Calculated properties

formula & symmetry & case & method & result & measured \\
\hline
SrSO4 & P21/c & at 600 K & DFT-r2SCAN & median speed (heat carriers) 2.6 km/s; median lifetime (heat carriers) 1.3 ps & - \\
BAl$_{6}$P$_{6}$As & R3m, #160 & - & revPBE0 & theoretical smallest direct gap 2.116 eV; shear modulus (Hill average) 51.70 GPa; Young's modulus (Hill average) 130.4 GPa; elastic constant C11 160.0 GPa; elastic constant C12 56.21 GPa; elastic constant C13 47.73 GPa & - \\
tetragonal scheelite bismuth orthovanadate & - & - & RPBE & volume 13.5 Å³/atom & BiVO4 (Pbcn): volume 13.44 Å³/atom (diffraction) \\
ordered Ga$_{0.875}$Al$_{0.125}$Sb & F-43m, #216 & at 600 K & r2SCAN+rVV10 & frequency below which heat is carried (50%) 32 cm-1; frequency below which heat is carried (90%) 71 cm-1 & - \\
Ba$_{6}$Sc$_{2}$W$_{3}$O$_{18}$ & R-3m, #166 & - & DFT-r2SCAN & shear modulus 68.9 GPa; Young's modulus 175 GPa; Poisson ratio 0.27; density 7.14 g/cm³; hydrostatic bulk modulus 125 GPa; universal anisotropy index 0.33 & - \\
MgMnTeO$_{6}$ & P-31c, #163 & - & DFT-HSE06 & sizes of the largest moments within atomic spheres (Mn) 2.61 μB & - \\
Th$_{5}$Pd$_{2}$ & C2/c, #15 & - & phonons alone in r2SCAN, at 300 K & mean free path of electrons at 300 K in r2SCAN 1.5 nm & - \\
CuBe2GaS4 & I-42m & at 300 K & DFT-r2SCAN & lattice thermal conductivity (a) 21 W/(m K); lattice thermal conductivity (b) 21 W/(m K); lattice thermal conductivity (c) 17 W/(m K) & - \\